First-principles data

Compound	Symmetry	Case	Theory	Result	lab value
alpha-Si3N4	P31c	gap: HSE06, wavelength: 589, thickness: 500	r2SCAN with independent particles and HSE06's gap	polarization anisotropy of the absorption onset 0.02 eV; absorption coefficient at 589 nm 0.00 per μm; theoretical maximum solar cell efficiency for a film 500 nm thick 0.0 %; independent-particle electronic dielectric constant 3.83; Abbe no. 54.5	Si3N4 (P63/m): electronic permittivity = 4
Cs$_{4}$Pr$_{2}$S$_{4}$Se$_{3}$	P2	gap: HSE06, wavelength: 589, thickness: 500	r2SCAN with independent particles and HSE06's gap	polarization anisotropy of the absorption onset 0.78 eV; absorption coefficient at 589 nm 2.17 per μm; theoretical maximum solar cell efficiency for a film 500 nm thick 18.1 %; independent-particle electronic dielectric constant 4.90	-
Al$_{5}$Nb$_{3}$O$_{12}$	P-3c1	gap: HSE06, wavelength: 589, thickness: 500	r2SCAN with independent particles and HSE06's gap	polarization anisotropy of the absorption onset 2.10 eV; absorption coefficient at 589 nm 0.00 per μm; theoretical maximum solar cell efficiency for a film 500 nm thick 8.7 %; independent-particle electronic dielectric constant 5.68	-
CaFeO$_{4}$Sc	P2$_{1}$/m	gap: HSE06, wavelength: 193, thickness: 500	r2SCAN+U with independent particles and HSE06's gap	polarization anisotropy of the absorption onset 0.43 eV; absorption coefficient at 193 nm 47.60 per μm; theoretical maximum solar cell efficiency for a film 500 nm thick 2.5 %; independent-particle electronic dielectric constant 4.35; Abbe no. 20.2	-
O$_{5}$SrTi$_{2}$	Cmcm	gap: HSE06, wavelength: 589, thickness: 500	r2SCAN with independent particles and HSE06's gap	polarization anisotropy of the absorption onset 0.53 eV; absorption coefficient at 589 nm 0.00 per μm; theoretical maximum solar cell efficiency for a film 500 nm thick 0.0 %; independent-particle electronic dielectric constant 4.75; Abbe no. 21.3	-